DFT results

| Formula | Symmetry | System | Functional | Remark | Result | observed |
|---|---|---|---|---|---|---|
| Cs2GeF2Cl4 | #139 | under biaxial strain of +2% in the (001) plane | GGA-PBEsol | - | average electronic part of the relative permittivity 2.569; orientationally averaged refractive index in the long-wavelength limit 1.603; extraordinary minus ordinary refractive index -0.064 | - |
| RbCs3O4 | #5 | - | GAM | - | average electronic part of the relative permittivity 3.134; orientationally averaged refractive index in the long-wavelength limit 1.770 | - |
| BiRuV | #216 | - | r²SCAN | doubtful | average electronic part of the relative permittivity 29.46; average lattice thermal conductivity at 300 K 6.589 W m-1 K-1; average lattice thermal conductivity of the isotopically pure crystal at 300 K 6.612 W m-1 K-1; orientationally averaged refractive index in the long-wavelength limit 5.428 | - |
| KBrI2 | #194 | - | GGA-PBEsol | - | average electronic part of the relative permittivity 3.709; orientationally averaged refractive index in the long-wavelength limit 1.926 | - |
| CsBaIrH6 | F-43m | - | AK13 | - | average electronic part of the relative permittivity 2.949; orientationally averaged refractive index in the long-wavelength limit 1.717; extraordinary minus ordinary refractive index 0.000 | - |
| TlScLi2S2Se2 | #1 | - | GGA-PBEsol | - | average electronic part of the relative permittivity 6.150; orientationally averaged refractive index in the long-wavelength limit 2.480 | - |
| AgBSSe | #24 | - | GGA-PBEsol | - | average electronic part of the relative permittivity 8.920; orientationally averaged refractive index in the long-wavelength limit 2.987 | - |
| PbCa3O5 | #215 | - | r²SCAN | doubtful | average electronic part of the relative permittivity 5.533; orientationally averaged refractive index in the long-wavelength limit 2.352 | - |
| Na2CsF3 | #71 | - | AK13 | - | average electronic part of the relative permittivity 1.883; orientationally averaged refractive index in the long-wavelength limit 1.372 | - |
| titanium(IV) oxide (TiO2) | #205 | cell parameters taken from GeO2 | r²SCAN | - | average electronic part of the relative permittivity 8.295; orientationally averaged refractive index in the long-wavelength limit 2.880; extraordinary minus ordinary refractive index 0.000 | unstrained TiO2 (phase not stated): refractive index 2.71 (polymorph); unstrained TiO2 (rutile, P42/mnm): electronic permittivity 7.37 (weighted mean over directions), size of the birefringence 0.287 (mean value) |
| Mg2CdZn3Te6 | P3m1 | - | GGA-PBEsol | doubtful | average electronic part of the relative permittivity 7.638; orientationally averaged refractive index in the long-wavelength limit 2.764 | - |
| ZrHfSr2O6 | #87 | - | GGA-PBEsol | - | average electronic part of the relative permittivity 4.581; orientationally averaged refractive index in the long-wavelength limit 2.140; extraordinary minus ordinary refractive index 0.034 | - |
| Cu2CdTiS4 | I-42m | -1% uniaxial strain along [100] | r²SCAN | doubtful | average electronic part of the relative permittivity 9.600; orientationally averaged refractive index in the long-wavelength limit 3.098 | - |
| Sr2TeH2 | #139 | - | LDA | - | average electronic part of the relative permittivity 5.992; orientationally averaged refractive index in the long-wavelength limit 2.448; extraordinary minus ordinary refractive index -0.005 | - |
| Rb4OBrI | #107 | cell parameters taken from K4OBrI | r²SCAN | doubtful | average electronic part of the relative permittivity 2.851; orientationally averaged refractive index in the long-wavelength limit 1.688 | - |
| TlCsO2 | #166 | - | GGA-PBEsol | doubtful | average electronic part of the relative permittivity 5.686; orientationally averaged refractive index in the long-wavelength limit 2.385 | - |
| BeCs4As2 | #166 | - | GAM | doubtful | average electronic part of the relative permittivity 5.241; orientationally averaged refractive index in the long-wavelength limit 2.289 | - |
| Cs4Au4Se2TeS | Imm2 | - | GGA-PBEsol | - | average electronic part of the relative permittivity 4.877; orientationally averaged refractive index in the long-wavelength limit 2.208 | - |
| rock-salt TlBr | Fm-3m | - | SOGGA | - | average electronic part of the relative permittivity 5.497; orientationally averaged refractive index in the long-wavelength limit 2.345; extraordinary minus ordinary refractive index 0.000 | TlBr (Pm-3m): electronic permittivity 5.34 (290 K), refractive index 2.5 (infrared optical material) |
| MgZn3O4 | Pm | - | GGA-PBEsol | doubtful | average electronic part of the relative permittivity 4.365; orientationally averaged refractive index in the long-wavelength limit 2.089 | - |